First-principles data

compound, space group, system, experimental value, functional, remark, result
LaEuRu4Si4, P4/mmm, -, -, DFT-r2SCAN, -, real permittivity ε′ at 633 nm 6.0; imaginary part of the dielectric function at 633 nm 16
C6H6BBrO2, P-1, -, -, r2SCAN+rVV10, -, elastic constant C11 29.6 GPa; elastic constant C12 7.9 GPa; elastic constant C13 7.1 GPa; elastic constant C22 18.8 GPa; elastic constant C23 10.1 GPa; elastic constant C33 16.2 GPa
rock-salt LiH, -, -, volume 8.16 Å³/atom (diffraction), r2SCANh, -, cell volume per atom 8.0 Å³/atom
LiNbO3-type MgTiO3, R3c, -, -, DFT-r2SCAN, -, largest component of the Pockels tensor 20.3 pm/V; maximum electro-optic figure of merit n³r 185 pm/V; highest n³r normalized by the relative permittivity in the field direction 10.9 pm/V
InGaZnO4, P2/m, "vacancy–H defect pair (V_In–H_i), alloy in an ordered configuration", -, DFT-HSE06, v_In–H_i(+2) can rearrange into a lower defect; the host may rearrange around v_In–H_i(+2); the host may rearrange around v_In(0), complex binding energy for V_In (q = 0) + H_i (q = +1) + h⁺ → (V_In-H_i) (q = +2) (isolated defects minus complex) 1.79 eV
Ca16PN8F7, P-1, -, -, DFT-HSE06, -, computed energy gap 0.40 eV
K2C6O4Br2·2H2O, P21/c, -, -, r2SCAN+rVV10, without LO-TO splitting, highest phonon wavenumber at q = 0 (without LO–TO splitting) 3684 cm⁻¹
Y2Sc3Si4, P2_1/c, -, -, DFT-r2SCAN, -, ω_p 2.06 eV; rms electron group velocity at E_F 2.10 ×10⁵ m/s; λ × ρ_0 25.6 ×10⁻¹⁶ Ω m²; minimum unscreened plasma frequency 1.56 eV; Drude plasma energy (maximum over directions) 2.28 eV; resistivity–mean free path product along the best axis 20.6 ×10⁻¹⁶ Ω m²
Sc4SiS2, Cmcm, -, -, DFT-r2SCAN, -, spectral reflectance R(λ) at 450 nm 41 %; spectral reflectance R(λ) at 550 nm 39 %; spectral reflectance R(λ) at 633 nm 39 %; spectral reflectance R(λ) at 650 nm 39 %
pyrochlore-type La2Zr2O7, -, -, "shear modulus 94.2 GPa (pyrochlore, ceramic, 298 K, fully dense value, ultrasonic pulse-echo), Young's modulus 238.8 GPa (pyrochlore, ceramic, 298 K, fully dense value, ultrasonic pulse-echo), Poisson's ratio 0.28", r2SCAN0, -, isotropic shear modulus 95.7 GPa; isotropic Young's modulus 244 GPa; orientation-averaged Poisson's ratio 0.273; elastic constant C11 298 GPa; elastic constant C12 120 GPa; elastic constant C13 120 GPa
HfS2(0001)/KN3(100) junction, -, -, -, r2SCAN+rVV10 with HSE06 band edges, -, band offset VBM(HfS2) − VBM(KN3) -0.390 eV; band offset CBM(HfS2) − CBM(KN3) -4.06 eV
SrCu4P3, P4/mmm, -, -, DFT-r2SCAN, -, spectral reflectance R(λ) at 450 nm 43 %; spectral reflectance R(λ) at 550 nm 34 %; spectral reflectance R(λ) at 633 nm 30 %; spectral reflectance R(λ) at 650 nm 30 %
catangasite (Ca3Ga3TaSi2O14), -, -, -, DFT-r2SCAN, -, "Pugh's ductility index (B/G) 2.74; compressional wave velocity 6.01 km s⁻¹; sound velocity v_T (shear mode) 2.98 km s⁻¹; Debye sound velocity v_D 3.34 km s⁻¹; Debye temperature (Θ_D) 431 K; κ_ph,min 1.2 W/(m·K)"
Zn2SeS, I-42d, -, -, DFT-r2SCAN, -, r2SCAN electron-phonon coupling constant λ at a doping of 0.1 holes per atom 0.23; r2SCAN ω_ln for hole doping of 0.1 per atom 13.8 meV; anisotropic T_c at a doping of 0.1 holes per atom (r2SCAN) 0.0 K; superconducting critical temperature T_c at a hole concentration of 0.1 per atom in r2SCAN 0.0 K
C3H5N13O2, C2/c, -, -, r2SCAN+rVV10 shifted to the HSE06 gap, -, refractive index extrapolated to infinite wavelength 1.79; high-frequency dielectric constant 3.20; n(589 nm) 1.83; birefringence Δn at long wavelengths 0.242; Δn at 589 nm 0.266; reciprocal dispersive power 26
BiCu3Se3, R-3, -, -, r2SCAN shifted to the HSE06 gap + spin-orbit coupling, -, refractive index extrapolated to infinite wavelength 4.70; high-frequency dielectric constant 22.1; n(589 nm) 3.49; birefringence Δn at long wavelengths 0.297; Δn at 589 nm 0.855; lowest photon energy with direct absorption coefficient α_dir ≥ 1 μm⁻¹ 0.88 eV
K2TiO3, Cmcm, -, formation enthalpy -1610 kJ/mol, DFT-r2SCAN, -, E_f -2.65 eV atom⁻¹
Ni5SiB, P4/mmm, -, -, DFT-r2SCAN, -, Ni-3d N(E_F) per eV per Ni atom 0.82; Si-3p N(E_F) per eV per Si atom 0.13; B-2p N(E_F) per eV per B atom 0.22
TiSi2(021) (Cmcm)/SrCaGe(100), -, -, -, r2SCAN+rVV10 with HSE06 band edges, this method failed a lab check: a barrier's change between two metals on one substrate, electron injection barrier 0.72 eV; hole injection barrier 0.14 eV
Mg9InBi2, P4/mmm, -, -, DFT-r2SCAN, -, Bi 6p PDOS per atom integrated over occupied states 4.7; centre of gravity of the occupied Bi 6p states with respect to the Fermi energy -3.33 eV
PbCo3(CO3)4, R32, -, -, r2SCAN+U, -, cell volume per atom 10.7 Å³/atom
VCrMnGa, F-43m, -, -, DFT-r2SCAN, -, V-3d N(E_F) per eV per V atom 0.12; Cr-3d N(E_F) per eV per Cr atom 0.20; Mn-3d N(E_F) per eV per Mn atom 0.21; Ga-4s N(E_F) per eV per Ga atom 0.007; Ga-4p N(E_F) per eV per Ga atom 0.021
MgRhAu2, P4/mmm, -, -, DFT-r2SCAN, -, principal component of the electric field gradient at the magnesium site 0.86 ×10²¹ V/m²; Mg-site field-gradient asymmetry parameter 0.00; modulus of the magnesium nuclear quadrupole coupling e²Qq/h 4.16 MHz; max. NQR freq. (Mg) 1.25 MHz; principal component of the electric field gradient at the rhodium site -1.89 ×10²¹ V/m²; Rh-site field-gradient asymmetry parameter 0.00
Mg4Sn3, Immm, "(100) facet, 4.9 Å thin film", -, DFT-r2SCAN, -, E_vac − E_F 3.93 eV
2H-GaSb, -, -, -, r2SCAN+rVV10 and r2SCAN, signs depend on the cell's orientation, piezoelectric charge constant (d15) 2.2 pC/N; piezoelectric charge constant (d31) 1.1 pC/N; piezoelectric charge constant (d33) -2.7 pC/N
ThRu2SiC, Cmcm, no spin, -, DFT-r2SCAN, -, cell volume per atom 15.8 Å³/atom
RaCr5Se8, C2/m, -, -, DFT-r2SCAN, -, principal component of the electric field gradient at the radium site 30.3 ×10²¹ V/m²; Ra-site field-gradient asymmetry parameter 0.55
Ta2N, P-3m1, -, "Ta2N (P63/mmc): cohesive energy 7.98 eV per atom (atomization enthalpy at 298 K, thermochemical cycle); Ta2N (hexagonal): density 15.8 g/cm³", DFT-r2SCAN, -, density 15.58 g cm⁻³; E_hull (compound itself excluded from the hull) 122 meV/atom; cohesive energy E_c 7.81 eV atom⁻¹; density of states at the Fermi level 0.37 per eV per atom
CoSc6Br10, P-1, -, -, r2SCAN+rVV10, -, cell volume per atom 26.0 Å³/atom
Co2RuIr2, P-3m1, -, -, DFT-r2SCAN, -, largest spin magnetic moment in an atom-centered sphere 2.04 Bohr magnetons
NH4YbCl3, R3, -, -, DFT-r2SCAN, -, electron mass m* in the basal (ab) plane 0.47 m0; m_e* along c 0.45 m0
K2Fe2Cl7, C2/m, -, -, r2SCAN+U+rVV10, -, hole mass along the a-axis 22 m0